InGaN2 (Pmc2_1, #26) by HSE06 → calculated band-gap energy 1.59 eV [expt.: In0.5Ga0.5N (alloy, wurtzite, P63mc): band gap 1.75 eV (film, 295 K, optical absorption)]
Rb3Sc2AlSb3H3 (R3, #146) by GAM → RbScSbH–RbAlSbH mixing energy (P3m1 endmembers as reference) 17.14 meV/atom
full-Heusler Rh2MnGe by r2SCAN → heat of formation -0.59 eV/atom
CrGeSe4 (C2/m, #12) by r²SCAN+rVV10 → net magnetic moment μ 0.00 μ_B/atom
Sc2TiO5 (Cmc2_1, #36) by r2SCAN → mean Bader charge on scandium atoms 2.10 e, mean Bader charge on titanium atoms 2.34 e, mean Bader charge on oxygen atoms -1.31 e
YHfP2 (R-3m, #166) by HSE06 → atomic volume 19.9 Å³ per atom
Mg3Ag2Zn2P4 (P-3m1) by r2SCAN (remark: elastically unstable) → elastic tensor component C11 84.1 GPa, elastic tensor component C12 131 GPa, elastic tensor component C13 38.6 GPa, elastic tensor component C33 105 GPa, elastic tensor component C44 6.7 GPa, elastic tensor component C14 2.3 GPa
MgO (Ibam, #72) by r2SCAN → shear modulus 66.4 GPa, E 170 GPa, transverse contraction ratio 0.28, mass density 2.96 g/cm³, bulk modulus −V(∂P/∂V) 125 GPa, universal anisotropy index (5G_V/GR + KV/KR − 6) 2.3 [expt.: MgO (Fm-3m): shear modulus 129 GPa, bulk modulus 164 GPa; MgO (cubic, Fm-3m): Young's modulus 320 GPa, Poisson's ratio 0.18; MgO (periclase, Fm-3m): density 3.56 g/cm³]
cubic Ag2O(100)/cubic BaSe(100) junction by r²SCAN+rVV10 → interface separation energy 1.67 J m-2, shortest film–substrate distance 2.50 Å, interface dipole potential 0.32 eV
ZnInAlO4 (Cmcm, #63), mobile holes (h⁺) by r²SCAN + SOC → S (600 K, doping 1e+18 cm⁻³) 722 μV K⁻¹, S (600 K, doping 1e+19 cm⁻³) 524 μV K⁻¹, S (600 K, doping 1e+20 cm⁻³) 328 μV K⁻¹, S (600 K, doping 1e+21 cm⁻³) 154 μV K⁻¹
amorphous Si72Ca17Y11 oxynitride with 20% N by r²SCAN+rVV10 (remark: a learned potential made the glass) → phonon heat capacity Cv(500 K) in the harmonic approximation 0.851 kJ/(kg K), phonon heat capacity Cv(600 K) in the harmonic approximation 0.901 kJ/(kg K)
Sr2Pd6SnP (R-3m, #166) by r2SCAN → electric field gradient Vzz at Sr 1.09 ×10²¹ V/m², η of the EFG at Sr 0.00, magnitude of CQ(Sr) 8.01 MHz, max. NQR freq. (Sr) 1.33 MHz, electric field gradient Vzz at Sn -23.8 ×10²¹ V/m², η of the EFG at Sn 0.00
Sc2Se3 (P21/m) by HSE06 → calculated band-gap energy 1.76 eV [expt.: Sc2Se3 (Fddd): band gap 2.13 eV]
zinc-blende ZnTe, +0.5% uniaxial strain along [111] by PBEsol → atomic volume 28.0 Å³ per atom [expt.: unstrained ZnTe (F-43m): volume 28.08 Å³/atom (diffraction)]
Ti4GeC2As (P-6m2) by r2SCAN → 3d orbital population per Ti atom (occupied states) 2.8, occupied Ti 3d band center relative to the Fermi level -2.62 eV, 4s orbital population per Ge atom (occupied states) 1.5, occupied Ge 4s band center relative to the Fermi level -8.65 eV, 4p orbital population per Ge atom (occupied states) 2.9, occupied Ge 4p band center relative to the Fermi level -3.00 eV
FePtNi4 (Cmmm, #65), +1.5% biaxial strain in the (100) plane by r2SCAN → atomic volume 11.8 Å³ per atom
LiCoInF6 (P4_2nm, #102) by r²SCAN+U → E_hull 7 meV/atom, mass density 4.54 g/cm³
LiCu3Mn5O12 (I2_12_12_1, #24) by r²SCAN+U → net magnetic moment μ 0.71 μ_B/atom
C20H30MnN16O4S2 (P-1, #2) by r²SCAN+rVV10 → electron effective mass along [1−10] 18 m0
ZrCoAs (F-43m, #216), temperature: 300 by r2SCAN → highest principal lattice thermal conductivity (LTC) at 300 K from an r2SCAN phonon BTE calculation 23.38 W/(m·K), direction-averaged phonon thermal conductivity of the isotopically pure crystal at 300 K from the Boltzmann transport equation with r2SCAN 24.34 W/(m·K), four-phonon scattering fraction for heat-carrying modes at 300 K from the Boltzmann transport equation with r2SCAN 8.0 %, phonon mean free path at which the normalized cumulative κL reaches 0.5 (BTE with r2SCAN, T = 300 K) 39.8 nm, r2SCAN phonon thermal conductivity in the a direction at 300 K from Boltzmann transport theory 23.38 W/(m·K), phonon thermal conductivity along b at 300 K from r²SCAN Boltzmann transport calculations 23.38 W/(m·K)
ZrTi2NbMoN5 (R3m, #160) by r2SCAN → mass density 7.11 g/cm³, E_hull (compound itself excluded from the hull) 162 meV/atom, E_coh 6.50 eV/atom, density of states at the Fermi level 0.24 per eV per atom
Ag2SnGeS4 (Pmn2_1, #31), at 300 K by r2SCAN → third-order force as a percentage of the second-order force for classical thermal displacements 23, four-phonon percentage of the total scattering rate of heat-carrying phonons 20, 100 × κC/(κP + κC) 18
Ca4Mg3Au (P4/mmm, #123) by r2SCAN → reflectance at 450 nm 56 %, reflectance at 550 nm 53 %, reflectance at 633 nm 62 %, reflectance at 650 nm 63 %
Mg3Zr (P4/mmm) by rSCAN → heat of formation 0.00 eV/atom
NbVNiPt (Pmmm, #47) by r2SCAN → mean Bader charge on niobium atoms 0.99 e, mean Bader charge on vanadium atoms 0.91 e, mean Bader charge on nickel atoms -0.41 e, mean Bader charge on platinum atoms -1.49 e
La2MgZn16 (R3m, #160) by r2SCAN → bulk modulus B0 84 GPa
ReO2 (Pbcn) by r2SCAN → E_hull 0.0 meV/atom, E_coh 6.05 eV/atom, mass density 11.61 g/cm³, formation energy E_f calculated with spin–orbit coupling (SOC) -1.621 eV/atom [expt.: density 11.4 g/cm³ (orthorhombic), formation enthalpy -1.55 eV/atom (orthorhombic, 298 K)]
Ba2SrCaS4 (P2/m, #10) by r²SCAN+rVV10 (remark: without LO-TO splitting) → highest-frequency Γ mode without LO–TO splitting 255 cm-1
Cs2Pb3 (C2/c, #15) by r²SCAN shifted to the HSE06 gap → n(589 nm) at 7° from c 3.45, RI at 589 nm (almost normal to the bc plane) 2.99, refractive index for 589 nm light polarised parallel to the b-axis 4.12
Hg4ZnTe5 (R3m, #160) by r²SCAN+rVV10 → percentage of solar radiation absorbed by an opaque slab 65 %, fraction of daylight transmitted by a 10-nm-thick film 36 %, bandwidth of hyperbolic dispersion 0.00 eV, avg. Im ε_inter for λ from 800 to 2500 nm 3.6
CaWB3 (P21/m) by r2SCAN → g(EF) 0.24 per eV per atom
CsZr2(AsO4)3 (R-3c, #167), at 300 K by r2SCAN → lattice thermal conductivity along the a axis within a single 100 nm grain 1.2 W/(m·K), lattice thermal conductivity along the b axis within a single 100 nm grain 1.2 W/(m·K)